GGA-PBEsol predicts that the sodium gallium sulfide NaGaS2 (I-42d) has a volume of 22.5 Å³ per atom. r²SCAN gives the calcium zinc sulfide CaZnS2 (P6_3mc) a volume of 22.0 Å³ per atom. r²SCAN gives Li2Mn2OTe2 (I4/mmm) a volume of 18.6 Å³ per atom. r2SCAN+D4 gives F5O4P3 (Cmc2_1) a volume of 16.2 Å³ per atom. Experimentally, TiC (Fm-3m) has a volume of 10.13 Å³/atom (diffraction). GGA-PBEsol gives rock-salt TiC (Fm-3m) a volume of 9.9 Å³ per atom. PET-MAD-S 1.6+D3(BJ) (machine-learned potential) gives the magnesium mercury sulfide MgHgS2 (P-4m2) (uniaxially strained by -1% along [001]) a volume of 23.9 Å³ per atom. r2SCAN+rVV10 predicts that the praseodymium silver chloride PrAgCl4 (P3) has a volume of 22.8 Å³ per atom. Measurements on Au (Fm-3m) find a volume of 16.96 Å³/atom (diffraction). GGA-PBEsol predicts that face-centered cubic Au has a volume of 17.0 Å³ per atom.